With r²SCAN+rVV10, we obtain for BiIn₂GaI₆ (space group R3, rhombohedral) a mean atomic volume of 42.7 Å³ per atom. With DFT-r2SCAN, we obtain for perovskite CdSnO₃ a calculated minimum direct band gap of 1.62 eV and a calculated band-gap energy (incl. SOC) of 1.62 eV. Measurements on it find a band gap of 3.0 eV (powder) and an optical gap of 3.0 eV (at an unstated temperature). With DFT-r2SCAN, we obtain for Co₃Al₄ (space group R-3m, rhombohedral) a modulus of rigidity (G) of 81.2 GPa, a Young's modulus (Y) of 205 GPa, a Poisson's ratio (μ) of 0.26, a density ρ of 5.50 g/cc, a bulk modulus of elasticity of 145 GPa and a universal anisotropy index A^U of 2.2. With DFT-HSE06, we obtain for CaRh3Sn2 (space group P6/mmm) a calculated band gap of 0.00 eV. With r²SCAN+rVV10, we obtain for CsCuHfSe2S (space group Cmcm) an n-type DOS effective mass of 1.8 mₑ, an effective density of states in the conduction band at 300 K of 5.8e+19 per cm³, an energy separation to the next conduction band of 0.00 eV, a hole effective mass mh* of 0.58 mₑ, a density of states effective mass of holes of 1.1 mₑ and an effective density of states in the valence band at 300 K of 2.9e+19 per cm³. Calculations on p-type transport in Ba₃Ti₂O₇ (space group I4/mmm, tetragonal) with r²SCAN + SOC yield a thermopower S with 1e+18 carriers/cm³ at 600 K of 860 μV K⁻¹, a thermopower S with 1e+19 carriers/cm³ at 600 K of 662 μV K⁻¹, a thermopower S with 1e+20 carriers/cm³ at 600 K of 464 μV K⁻¹ and a thermopower S with 1e+21 carriers/cm³ at 600 K of 264 μV K⁻¹. Calculations on Rh₂VO₆ (space group P4₂/mnm, tetragonal) with DFT-r2SCAN yield a density ρ of 6.41 g/cc, a ΔE vs. competing phases of 24 meV per atom, an E_coh of 5.15 eV atom⁻¹ and a DOS at the Fermi level of 0.28 per eV per atom. Calculations on Y₃MnAlS₇ (space group P6₃, hexagonal) (T/K = 600) with DFT-r2SCAN yield a lattice thermal conductivity (kL) of 1.1 W/mK, a κL (isotopically pure) of 1.1 W/mK, a lattice thermal conductivity at a grain size of 100 nm of 0.93 W/mK, a thermal diffusivity due to phonons of 0.55 mm²/s, an isochoric heat capacity per unit volume of 1.94 MJ/(m³ K) and a heat-capacity-weighted anharmonic linewidth-to-frequency ratio in percent of 5.3. With r²SCAN + SOC, we obtain for free carriers (electrons) in orthorhombic PdSe₂ (remark: The undoped crystal's own electrons and holes change the coefficient by 10 μV/K or more up to 10²⁰ per cm³ at 300 K, up to 10²⁰ at 600 K and up to 10²⁰ at 900 K, and the second set's often at heavier doping and lower temperature too. Those values hang on the overlap, and on giving electrons and holes the same relaxation time. r2SCAN can close a real gap. HSE06 gives these bands a gap of 0.57 eV) a thermopower S with 1e+18 carriers/cm³ at 300 K of -45 μV K⁻¹, a thermopower S with 1e+19 carriers/cm³ at 300 K of -66 μV K⁻¹, a thermopower S with 1e+20 carriers/cm³ at 300 K of -111 μV K⁻¹ and a thermopower S with 1e+21 carriers/cm³ at 300 K of -35 μV K⁻¹. Calculations on NiRhS₄ (space group P2₁/c, monoclinic) with DFT-r2SCAN yield a mean Ni Bader volume of 10.6 Å^3, a mean Rh Bader volume of 14.3 Å^3 and a mean S Bader volume of 17.0 Å^3. With DFT-r2SCAN, we obtain for Zr₂FeIn (space group P4/mmm, tetragonal) a formation energy from the elements of -0.23 eV atom⁻¹. Calculations on Cr on Bi's site in Sr4Bi2O9 (space group P21/c) (site 4e at 0.33 0.51 0.84, in equilibrium with the phases into which the crystal would decompose) with r²SCAN with HSE06 band edges (remark: further charges may be stable) yield a formation energy in the +1 charge state with the Fermi level at the valence band maximum of -1.00 eV and a formation energy in the 0 charge state with the Fermi level at the valence band maximum of 0.49 eV. With r²SCAN+rVV10, we obtain for orthorhombic BaZnF₄(010) on orthorhombic Ag₂SO₄(011) a work of separation of 0.64 J m⁻², a shortest nearest-neighbor distance across the interface of 2.39 Å and a dipole-induced potential shift at the interface of -0.43 eV. Calculations on β-SbO₂ (space group C2/c, monoclinic) with DFT-r2SCAN yield a formation energy from the elements of -1.50 eV atom⁻¹. In the lab, Sb2O4 (orthorhombic, Pna21) shows a formation enthalpy of -214 kcal/mol (298 K). Calculations on LiSr₃Be₃(BO₃)₃F₄ (space group R3m, rhombohedral) with DFT-r2SCAN yield a calculated band gap of 5.61 eV. Calculations on Ag₃CuIn₄Te₈ (space group P-4, tetragonal) with r²SCAN+rVV10 yield a dNN(Cu–Te) of 2.59 Å, a dNN(Ag–Te) of 2.76 Å and a dNN(In–Te) of 2.80 Å.